Computed values

According to PET-OMAD-S+D3(BJ) (machine-learned potential), tungsten tetrachloride oxide in P-1 has a volume per atom of 22.2 Å³/atom. Experiment gives WOCl4 (I4) a volume of 23.94 Å³/atom (diffraction).

At the LDA level, FeAlSn in I4mm (+2.25% biaxial strain in the (001) plane) shows a volume per atom of 15.0 Å³/atom.

At the r2SCAN+rVV10 level, AcTe₂ in P4/nmm shows a volume per atom of 34.5 Å³/atom.

At the HSE06 level, AgIn3As2S2 in P-4m2 (at 4.5 GPa) shows a volume per atom of 24.9 Å³/atom.